Calculations on ordered In0.125Ga0.875N in F-43m with r2SCAN meta-GGA yield a net spin moment of 0.00 Bohr magnetons per atom.

With r²SCANh, we obtain for Ag8AlRh7S16 in C2/m a net spin moment of 0.00 Bohr magnetons per atom.

With r2SCAN meta-GGA, we obtain for magnesium hafnate in P6_3cm a net spin moment of 0.00 Bohr magnetons per atom.

With DFT (PBEsol), we obtain for LaFeSn2 in Cmcm a net spin moment of 0.37 Bohr magnetons per atom.

Calculations on chromium tribromide in R-3 with HSEsol yield a net spin moment of 0.75 Bohr magnetons per atom. Measurements on it find a saturation moment per atom of 0.75 μB (layered rhombohedral, magnetization).

With r²SCAN+rVV10, we obtain for WVSSe2Te in P3m1 a net spin moment of 0.17 Bohr magnetons per atom.

Calculations on Ba3Nb2S7 in I4/mmm with r²SCAN+rVV10 yield a net spin moment of 0.00 Bohr magnetons per atom.

With HSE06+D3, we obtain for bismuth triazide in P-1 a net spin moment of 0.00 Bohr magnetons per atom.

Calculations on ScFeP in Pnma with r2SCAN meta-GGA yield a net spin moment of 0.67 Bohr magnetons per atom.

Calculations on InZnVF6 in P312 (moments aligned ferromagnetically) with DFT (PBEsol) yield a net spin moment of 0.22 Bohr magnetons per atom.

With r²SCAN+rVV10, we obtain for GaAl2MoTe6 in C2/m a net spin moment of 0.00 Bohr magnetons per atom.

With r2SCAN meta-GGA, we obtain for Sr2YTaO6 in I4/m a net spin moment of 0.00 Bohr magnetons per atom.

Calculations on FeNiGe in P2_1/m with r2SCAN meta-GGA yield a net spin moment of 0.90 Bohr magnetons per atom.

With HSE06 hybrid DFT, we obtain for MnFe3PtNi in Pmm2 (at 7.5 GPa) a net spin moment of 2.30 Bohr magnetons per atom.

With r2SCAN meta-GGA, we obtain for NiAu7In in Cm a net spin moment of 0.00 Bohr magnetons per atom.

Calculations on Fe7Co3Al10 in P2/m with r2SCAN meta-GGA yield a net spin moment of 0.00 Bohr magnetons per atom.